Computed values

Cu$_{3}$VSe$_{4}$ [P$\bar{4}$3m]
functional: r2SCAN meta-GGA
density: 5.32 g/cm³
energy above the lowest-energy combination of other phases: -126 meV atom⁻¹
cohesive energy of the solid: 3.89 eV per atom

K$_{2}$NaInP$_{2}$ [Ibam]
functional: a fit to the RPA's screening (on r²SCAN's bands)
screening wave vector: 1.13 Å⁻¹

zinc-blende BN, +3% (001) biaxial strain
functional: GFN1-xTB (tight binding)
calculated bandgap: 8.72 eV
experiment: unstrained BN (zinc blende, F-43m): band gap 6.2 eV (soft x-ray emission spectroscopy)

CsScMgSb$_{2}$ [I$\bar{4}$m2]
functional: HSE06 hybrid DFT
calculated minimum vertical gap between the valence and conduction bands: 1.94 eV

RbAgCuF₅ [C2/c]
functional: r2SCAN meta-GGA
highest magnetic moment on any atom: 1.03 μB
spin polarization ratio at the Fermi energy (absolute value): 0.0 %

AgCrP2Se6 [P-31c]
functional: r²SCAN+rVV10
remark: the magnetic order is undecided
highest magnetic moment on any atom: 2.93 μB
saturation magnetic polarisation J$_{s}$: 0.15 T
energetic preference for ferromagnetism over the lowest-lying alternative ordering: 0.0 meV per magnetic atom

SrCdSnH$_{2}$ [P3m1], (11$\bar{2}$0) slab, 14.2 Å thick layer
functional: HSE06 hybrid DFT
calculated minimum direct energy gap: 1.119 eV

NaI$_{2}$O$_{4}$F$_{3}$ [C2/m]
functional: r²SCAN, of the electrons alone, at long wavelengths
RI: 1.746
optical birefringence: 0.223

SiGeO$_{4}$ [I4$_{1}$md]
functional: MS2
remark: doubtful: it includes the strain energy of another functional's geometry
enthalpy of formation: -2.15 eV per atom

trigonal YOF, at p = 5 GPa
functional: DFT (PBEsol)
wavenumber of the lowest-lying optical phonon at the Brillouin zone centre (negative if imaginary): 140.9 cm-1

KCoNiAs$_{2}$ [I$\bar{4}$m2]
functional: r2SCAN meta-GGA
density: 5.15 g/cm³
cohesive energy of the solid: 3.60 eV per atom
electronic density of states at the Fermi level N(E$_{F}$): 0.56 per eV per atom

tetragonal Ni$_{12}$P$_{5}$
functional: DFT (PBE)
net magnetic moment μ: 0.00 Bohr magnetons per atom

SrNiSb [P$\bar{6}$m2], wavelength: 633, thickness: 10
functional: r2SCAN meta-GGA
minimum principal-axis plasma energy ħω_p,min: 1.83 eV
reflectivity at 633 nm: 38 %
−ε$_{1}$/ε$_{2}$ at 633 nm: 0.00
L*: 72
red–green coordinate a*: -11
CIE 1976 colour parameter b*: 25

Cs$_{2}$NaAlF$_{6}$ [Fm$\bar{3}$m]
functional: r2SCAN meta-GGA
shear elastic modulus: 18 GPa
Young modulus: 48 GPa

ScAlO3 [R3c]
functional: r2SCAN meta-GGA
ε$_{inf}$: 3.90
lowest optical phonon frequency at Γ: 242 cm-1
maximum zone-center phonon frequency with LO-TO splitting: 803 cm-1

EuNi$_{2}$B$_{2}$C [I4/mmm]
functional: DFT (PBE)
net magnetic moment μ: 0.00 Bohr magnetons per atom

MgMnWBr$_{7}$ [P2/c]
functional: r²SCAN+U+rVV10
V/N: 32.1 Å^3/atom

Li$_{4}$MgRh$_{6}$Sb$_{6}$ [Im$\bar{3}$m]
functional: a learned potential, quasi-harmonic to first order, on a structure that the potential relaxed and DFT didn't
MLIP-predicted CLTE at T = 300 K, averaged over the three axes: 11.3 ×10⁻⁶ K⁻¹
average coefficient of linear thermal expansion between 300 and 1000 K from a machine-learned interatomic potential: 12.0 ×10⁻⁶ K⁻¹
MLIP-predicted mode-averaged Gruneisen parameter at T = 300 K: 1.37
constant-volume temperature derivative of pressure at 300 K from a machine-learned force field: 2.89 MPa/K
lattice thermal expansion coefficient (1/a)(da/dT) at 300 K with an ML potential: 11.3 ×10⁻⁶ K⁻¹
linear thermal expansivity parallel to b at T = 300 K (machine-learned force field): 11.3 ×10⁻⁶ K⁻¹

PtAl [I4$_{1}$/amd], in the unit cell of PtCu
functional: DFT (PBEsol)
density of states within about 0.2 eV of the Fermi energy: 0.237 states/eV per atom
mean Fermi velocity ⟨v$_{F}$⟩: 8.818 10⁵ m/s
Drude ħω_p (rms average over x, y and z): 6.278 eV
basal-plane Drude plasma energy ħω_p: 6.587 eV
Drude plasma frequency for light polarized along c: 5.609 eV
ρ × λ (directional average): 12.10 10⁻¹⁶ Ω m²

WMoS$_{3}$Te [Imm2]
functional: MACE-MPA-0+D3(BJ) (machine-learned potential)
enthalpy of formation: -0.71 eV per atom

L12 Pt$_{3}$Zn [Pm$\bar{3}$m]
functional: DFT (PBE)
incompressibility: 213 GPa

SnNbS$_{2}$ [P6$_{3}$/mmc]
functional: r²SCAN with spin-orbit coupling
electronic band gap (r2SCAN meta-GGA, SOC included): 0.00 eV
topological bandgap E$_{g}$ from r2SCAN: 0.00 eV

In$_{2}$Al$_{4}$Sb$_{3}$As$_{3}$ [Cm]
functional: r2SCAN meta-GGA
electron effective mass m*: 0.10 mₑ

Co$_{3}$Ni$_{2}$Pt [P$\bar{6}$2m]
functional: r2SCAN meta-GGA
highest magnetic moment on any atom: 2.04 μB
saturation magnetic polarisation J$_{s}$: 1.28 T
spin polarization ratio at the Fermi energy (absolute value): 68 %
energetic preference for ferromagnetism over the lowest-lying alternative ordering: 128 meV per magnetic atom

Y$_{2}$Ru$_{3}$Ge$_{5}$ [Ibam]
functional: r2SCAN meta-GGA
density: 8.00 g/cm³
energy above the lowest-energy combination of other phases: -38 meV atom⁻¹
cohesive energy of the solid: 5.33 eV per atom
electronic density of states at the Fermi level N(E$_{F}$): 0.15 per eV per atom

TiSnS$_{2}$Se$_{2}$ [P2/m], two-dimensional structure, 2-layer-thick film
functional: PBE+D3(BJ)
cleavage energy E$_{cl}$: 0.43 J m-2

Sn$_{4}$P$_{3}$S [Pm$\bar{3}$m]
functional: PBEsol with the coupling to phonons
electronic heat capacity coefficient γ$_{el}$: 12.86 mJ/(mol K²)

delafossite CuScO2 [R-3m]
functional: DFT-LDA
V/N: 12.1 Å^3/atom
experiment: volume 12.75 Å³/atom (diffraction)

V2H [P3221]
functional: r2SCAN meta-GGA
enthalpy of formation: -0.15 eV per atom

lizardite (Mg$_{3}$Si$_{2}$O$_{5}$(OH)$_{4}$) [P31m]
functional: r²SCAN, static, by perturbation theory
static Kurtz–Perry effective NLO coefficient d$_{KP}$: 0.45 pm/V
static SHG d$_{max}$ (parallel polarizations): 0.96 pm/V

Na2Au8InAl7 [I222]
functional: r2SCAN meta-GGA
frequency of the highest optical mode at q = 0 neglecting LO–TO splitting: 408 cm-1
frequency of the lowest-lying optical mode: 17 cm-1
Na vibrational wavenumber (in phase with its own images): 80 cm-1

ScNi$_{2}$P$_{2}$ [I4/mmm]
functional: DFT (PBEsol)
logarithmic average phonon frequency ω$_{log}$: 23.0 meV
twice the first moment of the Eliashberg function α²F(ω): 176 meV²